DFT results

Within DFT-HSE06, interstitial Se in ScPSe3S (P-1, triclinic) is found to have an ε(+/2+) − Ev of 0.58 eV, an Ec − ε(+/2+) of 1.42 eV, an ε(0/+) − Ev of 0.75 eV, an Ec − ε(0/+) of 1.25 eV, an ε(-/0) − Ev of 1.71 eV and an Ec − ε(-/0) of 0.29 eV.

A missing Mo atom in tetragonal SrMoO4 was studied in r2SCAN with HSE06 band edges, where its ZPL (h⁺ capture at q = -1) equals 3.09 eV, its Franck-Condon shift dFC for capture of a hole by a center of charge -1 equals 1.74 eV, its photoluminescence peak energy for radiative recombination of a valence-band hole with the defect in charge state -1 equals 1.36 eV and its PL band width W(300 K) for hole capture by the -1 state equals 0.75 eV.

Pd6PtAu5 (Immm) was studied in DFT-r2SCAN, where its DOS(EF) equals 0.91 per eV per atom.

Within DFT-r2SCAN, the (100) surface plane of CoNi5 intermetallic (C2/m, monoclinic) (2 Ni termination above CoNi) is found to have an E_surf of 2.53 J/m^2.

Within r2SCAN+rVV10, tin selenide (SnSe2) (Fd-3m, cubic) (300 K) is found to have a lattice thermal conductivity of 4.0 W/(m K), a lattice thermal conductivity κl in the absence of isotopic disorder of 4.1 W/(m K), a phonon thermal conductivity for a grain size of 100 nm of 2.4 W/(m K), a lattice contribution to the thermal diffusivity of 2.7 mm²/s, a heat capacity at constant volume (Cv) of 1.50 MJ/(m³ K) and a heat-capacity-weighted anharmonic linewidth (% of frequency) of 1.5. In the lab, SnSe2 (P-3m1) shows a thermal conductivity of 6.9 W/(m K) (single crystal, in the basal plane, 300 K, laser flash).

Within r2SCAN+rVV10, MnPt3Te8 (R-3m) is found to have a Js of 0.12 T and a P(EF) of 25 %.

C24H26Cd2N4O10 (P-1, triclinic) was studied in r2SCAN+rVV10, where its electron effective mass m* equals 7.90 mₑ.

Within HSE06 + SOC, holes in CdIn2Se4 (I-42m) is found to have a S at carrier concentration 1e+18 cm⁻³ and T = 600 K of 601 μV K⁻¹, a S at carrier concentration 1e+19 cm⁻³ and T = 600 K of 406 μV K⁻¹, a S at carrier concentration 1e+20 cm⁻³ and T = 600 K of 230 μV K⁻¹ and a S at carrier concentration 1e+21 cm⁻³ and T = 600 K of 98 μV K⁻¹.

Within DFT-r2SCAN, Ca2OS (Pmmn, orthorhombic) is found to have an electron effective mass m* of 0.51 mₑ.

kesterite-type Cu2ZnGeSe4 was studied in r2SCAN + SOC (remark: The undoped crystal's own electrons and holes change the coefficient by 10 μV/K or more up to 10¹⁹ per cm³ at 600 K and up to 10²⁰ at 900 K, and the second set's often at heavier doping and lower temperature too. Those values, of which some even have their sign reversed, hang on the gap, and on giving electrons and holes the same relaxation time. r2SCAN usually makes a gap too narrow. HSE06 gives these bands a gap of 0.99 eV), where its σ/τ (undoped, 300 K) equals 0.0047 ×10¹⁸ per Ω m s, its σ/τ (undoped, 600 K) equals 0.20 ×10¹⁸ per Ω m s and its σ/τ (undoped, 900 K) equals 0.94 ×10¹⁸ per Ω m s.

Within DFT-HSE06, Sr2ScNbO6 (R-3) is found to have a lowest optical phonon frequency at Γ (imaginary shown as negative) of -25.68 cm^-1.

yttrium chromium oxide (Y2CrO6) (C2/c, monoclinic) was studied in DFT-r2SCAN, where its B/G equals 3.42, its longitudinal elastic wave velocity (vl) equals 5.98 km/s, its shear wave velocity equals 2.74 km/s, its mean sound velocity vm equals 3.09 km/s, its Debye temperature θD equals 399 K and its minimum lattice thermal conductivity equals 1.2 W/(m K).